HSEsol run on alpha-Sr3(PO4)2 (R-3m) finished: aggregate shear modulus = 50.9 GPa, E (polycrystalline average) = 131 GPa, isotropic Poisson's ratio = 0.283, C11 = 163 GPa, C12 = 67.9 GPa, C13 = 58.3 GPa
r²SCAN run on cubic gallium monophosphide finished: aggregate shear modulus = 57.9 GPa, E (polycrystalline average) = 142 GPa, isotropic Poisson's ratio = 0.229, C11 = 142 GPa, C12 = 60.5 GPa, C13 = 60.5 GPa; vs measured: shear modulus 55.3 GPa (isotropic average of measured elastic constants), Young's modulus 140 GPa, Poisson's ratio 0.31 (single crystal), C11 141.2 GPa (single crystal, 300 K), C12 62.03 GPa
r2SCANh run on H-phase Ti₂CS finished: aggregate shear modulus = 144 GPa, E (polycrystalline average) = 346 GPa, isotropic Poisson's ratio = 0.205, C11 = 360 GPa, C12 = 111 GPa, C13 = 106 GPa; vs measured: shear modulus 129 GPa (polycrystal, sound velocity), Young's modulus 292 GPa (hexagonal MAX phase, polycrystal, 298 K, sound velocities), Poisson's ratio 0.16 (ultrasonic pulse-echo sound velocities)
optB86b-vdW run on NaAl11O17 (P63/mmc) finished: aggregate shear modulus = 69.3 GPa, E (polycrystalline average) = 181 GPa, isotropic Poisson's ratio = 0.306, C11 = 324 GPa, C12 = 126 GPa, C13 = 66.6 GPa; vs measured: Young's modulus 210 GPa (β-Al2O3), Poisson's ratio 0.25 (beta alumina, ceramic, nominal composition), C11 351 GPa (beta alumina, single crystal, optical interferometry), C12 136 GPa (beta alumina, single crystal, optical interferometry)
revPBE run on hemimorphite (Zn₄Si₂O₇(OH)₂·H₂O) finished: aggregate shear modulus = 25.0 GPa, E (polycrystalline average) = 67.2 GPa, isotropic Poisson's ratio = 0.346, C11 = 101 GPa, C12 = 70.7 GPa, C13 = 44.8 GPa; vs measured: shear modulus 26.5 GPa (hemimorphite, single crystal, 298 K, Hashin-Shtrikman average from single-crystal moduli, Brillouin spectroscopy), Poisson's ratio 0.345 (single crystal, Brillouin scattering)
RPBE run on CuAu-type NbIr finished: aggregate shear modulus = 103 GPa, E (polycrystalline average) = 271 GPa, isotropic Poisson's ratio = 0.319, C11 = 414 GPa, C12 = 133 GPa, C13 = 181 GPa; vs measured: Young's modulus 268 GPa (L1_0)
r2SCAN0 run on hexagonal CsMnBr₃ (caesium manganese bromide) (P6₃/mmc) finished: aggregate shear modulus = 5.75 GPa, E (polycrystalline average) = 15.3 GPa, isotropic Poisson's ratio = 0.331, C11 = 27.8 GPa, C12 = 9.5 GPa, C13 = 5.0 GPa
GGA-PBE run on cubic NaBrO₃ (sodium bromate) (P2₁3) finished: aggregate shear modulus = 15.0 GPa, E (polycrystalline average) = 37.3 GPa, isotropic Poisson's ratio = 0.246, C11 = 46.0 GPa, C12 = 13.8 GPa, C13 = 13.8 GPa; vs measured: shear modulus 16.68 GPa (cubic, single crystal, 298 K, Hill average of single-crystal constants, adiabatic, ultrasonic pulse), Poisson's ratio 0.263 (cubic, single crystal, 300 K, Hill average of single-crystal constants, adiabatic, ultrasonic pulse), C11 54.5 GPa (cubic, single crystal, 298 K), C12 19.1 GPa (cubic, single crystal, 298 K)
BEEF-vdW run on thorianite (thorium(IV) oxide) finished: aggregate shear modulus = 83.3 GPa, E (polycrystalline average) = 217 GPa, isotropic Poisson's ratio = 0.301, C11 = 342 GPa, C12 = 101 GPa, C13 = 101 GPa; vs measured: shear modulus 100.6 GPa (polycrystal, 298 K, resonance), Young's modulus 261 GPa (polycrystal, 298 K, resonance), Poisson's ratio 0.284 (single crystal), C11 367 GPa (fluorite, single crystal, 300 K, ultrasonic pulse-echo), C12 111.6 GPa (fluorite, single crystal, 300 K, time-domain Brillouin scattering)
PBE+D3 run on γ-titanium monoaluminide finished: aggregate shear modulus = 75.8 GPa, E (polycrystalline average) = 189 GPa, isotropic Poisson's ratio = 0.246, C11 = 219 GPa, C12 = 61.0 GPa, C13 = 94.0 GPa; vs measured: TiAl (γ, P4/mmm): shear modulus 75.7 GPa (298 K), Young's modulus 175 GPa, Poisson's ratio 0.238